{"formula": "BrHSr", "sg": "P4/nmm, #129", "xc": "r²SCAN", "remark": "without LO-TO splitting", "highest-frequency Γ mode without LO–TO splitting [cm-1]": 927}
{"formula": "Ba₂O₄Si", "sg": "P2₁/m, #11", "case": "-3.6% (100) biaxial strain", "xc": "r²SCAN", "atomic volume [Å3/atom]": 17, "measured": "unstrained Ba2O4Si (Pnma): volume 15.84 Å³/atom (diffraction)"}
{"formula": "Au₂Ba₅Zn", "sg": "I4/mcm, #140", "xc": "r²SCAN", "ρ × λ (worst axis) [×10⁻¹⁶ Ω m²]": 51.2, "spin polarization of the current [%]": -12}
{"formula": "TiS3", "sg": "P21/m", "xc": "PBE", "E_f [eV atom⁻¹]": -1.0}
{"formula": "AlSi₂Y₆", "sg": "Immm, #71", "xc": "r²SCAN", "bulk modulus [GPa]": 62.6}
{"formula": "CuPt₂S₄", "sg": "P2/m, #10", "xc": "r²SCAN", "mean Bader charge on copper atoms [e]": 0.58, "mean Bader charge on platinum atoms [e]": 0.49, "mean Bader charge on sulfur atoms [e]": -0.39}
{"formula": "FeO₆PtSr₂", "sg": "C2/m, #12", "xc": "r2SCAN+U", "calculated electronic band gap [eV]": 0.0}
{"formula": "Cs2AsTe3", "sg": "P21/c", "xc": "r2SCAN+rVV10", "E_hull [meV per atom]": 6, "cohesion energy [eV atom⁻¹]": 2.79, "mass density [g/cc]": 4.76, "heat of formation with spin-orbit effects included [eV atom⁻¹]": -0.765}
{"formula": "Ca₃Hf₂O₉Sn", "sg": "P4/mmm, #123", "case": "external pressure of 1.5 GPa", "xc": "HSE06@PBE", "calculated Eg^dir [eV]": 5.271}
{"formula": "CuInS₅Zn₃", "sg": "P1, #1", "case": "Li atom occupying a Zn lattice site, Wyck. 1a, frac. coords. 0.99 0.4 0.79", "xc": "r2SCAN with HSE06 band edges", "(0/-) charge transition level above the VBM [eV]": 0.14, "(0/-) charge transition level below the CBM [eV]": 2.04}
{"formula": "Co₂Gd₃Ge₄", "sg": "C2/m, #12", "xc": "r²SCAN", "Vzz at the Co nucleus [×10²¹ V/m²]": 4.92, "quadrupole asymmetry parameter for cobalt": 0.99, "magnitude of the Co quadrupole coupling constant [MHz]": 50.0, "highest ν_NQR(Co) [MHz]": 9.59}
{"formula": "La₃ScSe₄", "sg": "Cmmm, #65", "xc": "r2SCAN+rVV10", "reflectance at a wavelength of 450 nm [%]": 13, "reflectance at a wavelength of 550 nm [%]": 20, "reflectance at a wavelength of 633 nm [%]": 42, "reflectance at a wavelength of 650 nm [%]": 49}